With HSE06, we obtain for substitutional calcium on the hafnium site (Ca_Hf) in melt-quenched amorphous HfSiO4 (remark: this method missed its lab check; a learned potential made the glass; only 3 of 6 sites gave a value) a standard deviation of the site distribution of vertical levels for the -2 to -1 transition, referenced to the valence band top of 0.05 eV.
With r2SCAN, we obtain for La4IrCu2Si3HBr (space group R3m, No. 160) a density ρ of 6.65 g/cm^3, an atomization energy per atom of 4.95 eV/atom and a density of states at the Fermi energy of 0.417 per eV per atom.
With r2SCAN, we obtain for Sc4Ni2Ru (space group R-3m, No. 166) an imaginary dielectric function ε2 (interband only) at 3 eV of 12 and an imaginary dielectric function ε2 (interband only) at 5 eV of 9.3.
Calculations on Ti4MoRh3 (space group I4/mmm, No. 139) with r2SCAN yield a magnitude of CQ(Mo) of 0.458 MHz and a highest ν_NQR(Mo) of 0.137 MHz.
With r2SCAN, we obtain for Ti4O3N (space group Pm-3m) an imaginary dielectric function ε2 (interband only) at 0.5 eV of 80, an imaginary dielectric function ε2 (interband only) at 0.75 eV of 44, an imaginary dielectric function ε2 (interband only) at 1 eV of 37, an imaginary dielectric function ε2 (interband only) at 1.25 eV of 19, an imaginary dielectric function ε2 (interband only) at 1.5 eV of 14 and an imaginary dielectric function ε2 (interband only) at 2 eV of 8.1.
With r2SCAN+rVV10, we obtain for C24H20O4PRe (space group I-4) a volume of 10.2 Å³/atom.
With r2SCAN, we obtain for CaMg6ZnO8 (space group P4/mmm) an electron eff. mass (ab plane) of 0.35 m_e and a conduction-band effective mass along c of 0.40 m_e.
With r2SCAN+U, we obtain for Pb2NiPdO6 (space group R3, No. 146) a Néel point of 45 K, a magnetic ordering temperature in the mean-field approximation of 59 K, a Curie–Weiss temperature of -51 K, a spin-wave bandwidth of 19 meV and a spin-wave velocity vsw (maximum) of 11 km s⁻¹.
Calculations on hole transport in C12H6Li2O4 (space group P21/c, No. 14) with HSE06+SOC yield a Seebeck coefficient at 900 K and a carrier concentration of 1e+18 cm⁻³ of 765 μV K⁻¹, a Seebeck coefficient at 900 K and a carrier concentration of 1e+19 cm⁻³ of 566 μV K⁻¹, a Seebeck coefficient at 900 K and a carrier concentration of 1e+20 cm⁻³ of 367 μV K⁻¹ and a Seebeck coefficient at 900 K and a carrier concentration of 1e+21 cm⁻³ of 162 μV K⁻¹.
Experiment gives BeCl2 (Ibam) a volume of 22.58 Å³/atom (diffraction). With HSE06+D3, we obtain for SiS2-type BeCl2 a volume of 21.6 Å³/atom.
With r2SCAN with HSE06 band edges, we obtain for Si on Ga's site in CuAu-ordered InGaP2 (space group P-4m2) a charge-state transition level (+/0) referenced to the VBM of 1.74 eV and a charge-state transition level (+/0) under the CBM of 0.01 eV.
Experiment gives LaCuOSe (P4/nmm) a volume of 18.19 Å³/atom (diffraction). With r2SCAN, we obtain for LaCuOSe (space group P4/nmm) a volume of 18.1 Å³/atom.
Calculations on Pd3Cu3Al2 (space group Pmmm) with r2SCAN yield an unscreened free-carrier plasma energy ħω_p of 5.31 eV, a smallest principal Drude plasma energy ħω_p of 4.30 eV, a ħω of the lowest plasmon of 14.00 eV, a plasmonic figure of merit −ε′/ε″ at 633 nm of 0.53, a solar absorptance at zero transmittance of 33 % and a visible light transmission (VLT) through a 10 nm film of 28 %.
With r2SCAN+rVV10, we obtain for Ga2Te2S (space group Cc) an EFG tensor eigenvalue Vzz for S of -11.5 ×10²¹ V/m², an asymmetry parameter of the electric field gradient at S of 0.14, a magnitude of CQ(S) of 19.3 MHz and a highest ν_NQR(S) of 9.70 MHz.
Calculations on CaZr2Pd3 (space group P4/mmm, No. 123) with r2SCAN yield an unscreened free-carrier plasma energy ħω_p of 4.45 eV, a smallest principal Drude plasma energy ħω_p of 2.96 eV, a ħω of the lowest plasmon of 10.96 eV, a plasmonic figure of merit −ε′/ε″ at 633 nm of 0.32, a solar absorptance at zero transmittance of 44 % and a visible light transmission (VLT) through a 10 nm film of 43 %.
With PBEsol, we obtain for B2NP (space group P-4m2) (+2% biaxial strain in the (001) plane) a lowest zone-center optical phonon frequency (negative if imaginary) of 398.2 cm-1, an average κL at 300 K of 69.30 W/mK, a lattice thermal conductivity perpendicular to the c axis at 300 K of 69.52 W/mK, a lattice thermal conductivity κL along c at 300 K of 68.86 W/mK and a lattice thermal conductivity (κxx + κyy + κzz)/3 at 300 K with one isotope per element of 72.57 W/mK.
Calculations on LaPd2Si2 (space group P4/nmm, No. 129) with r2SCAN yield a mean La Bader volume of 20.7 Å^3, a mean Pd Bader volume of 20.1 Å^3 and a mean Si Bader volume of 15.5 Å^3.
Calculations on KNaBeCl4 (space group P21/m) with r2SCAN+rVV10 yield an energy spacing of the two uppermost valence bands of 0.13 eV.
With r2SCAN+rVV10, we obtain for I-42d AgInTe2(001) on P-4m2 HgCdTe2(001) [zincblende (100)] (remark: not checked against measurements) a band offset VBM(AgInTe2) − VBM(HgCdTe2) of 0.21 eV and a band offset CBM(AgInTe2) − CBM(HgCdTe2) of 0.55 eV.
With r2SCAN+rVV10, we obtain for MoSi2N4 on HfS2 an areal binding energy of 16.8 meV/Å², a separation between the two sheets of 3.32 angstrom and an interface dipole of -0.0919 eV.
Calculations on melt-quenched amorphous indium gallium zinc aluminum oxide (Ga/(In+Ga+Zn+Al) = 0.14, Zn/(In+Ga+Zn+Al) = 0.11, Al/(In+Ga+Zn+Al) = 0.08) with r2SCAN+rVV10 (remark: a learned potential made the glass) yield a high-frequency dielectric constant of 4.23 and a static permittivity εs of 15.3.
With PET-OMAD-S (machine-learned potential), we obtain for BaIrAs2 (space group Cmcm) an E_f of -0.72 eV/atom.
With r2SCAN, we obtain for RbMnSe2 (space group I-4m2, No. 119) a lowest zone-center optical phonon frequency (negative if imaginary) of 74.41 cm-1.
Calculations on La2Zn4Al3Sn (space group P-4m2, No. 115) with r2SCAN yield a compression modulus of 74 GPa.
Calculations on Ag2HgGeSeTe3 (space group Ama2, No. 40) with PET-OMat-S (machine-learned potential) yield a volume of 31.8 Å³/atom.
Calculations on MgPb3S4 (space group R-3m, No. 166) with PET-OMAD-S (machine-learned potential) yield a compression modulus of 58 GPa.
In the lab, GaF3 (R-3c) shows a volume of 11.77 Å³/atom (293 K, diffraction). Calculations on GaF3 (space group R-3c, No. 167) with r2SCAN+D4 yield a volume of 11.3 Å³/atom.
Calculations on Zn3ScGaO6 (space group R3m) with r2SCAN yield a powder SHG coefficient of 1.84 pm/V, a largest nonlinear optical coefficient d with fundamental and second harmonic polarised in the same direction of 2.21 pm/V and a Miller coefficient of 0.065 pm/V.
With r2SCAN+rVV10, we obtain for KLiReBr6 (space group P-31c, No. 163) an EFG tensor eigenvalue Vzz for K of -0.89 ×10²¹ V/m², an asymmetry parameter of the electric field gradient at K of 0.00, a magnitude of CQ(K) of 1.30 MHz, a highest ν_NQR(K) of 0.649 MHz, an EFG tensor eigenvalue Vzz for Li of 0.012 ×10²¹ V/m² and an asymmetry parameter of the electric field gradient at Li of 0.04.
With WC, we obtain for ZrAlSe (space group P4/nmm, No. 129) (remark: doubtful: it includes the strain energy of another functional's geometry) an E_f of -0.93 eV/atom.
With r2SCAN, we obtain for Sr2Mn2CuAs2O2 (space group I-4m2, No. 119) a rigidity modulus of 56.4 GPa, an elastic modulus of 137 GPa, a ν of 0.21, a density ρ of 5.75 g/cm^3, a bulk modulus of 75.5 GPa and a universal anisotropic index of 0.37.
With r2SCAN, we obtain for Rh7Bi4S4 (space group C2/m, No. 12) a number of electrons in occupied 3p states per S atom of 4.4 and a DOS-weighted average of E − EF over occupied S 3p states of -4.80 eV.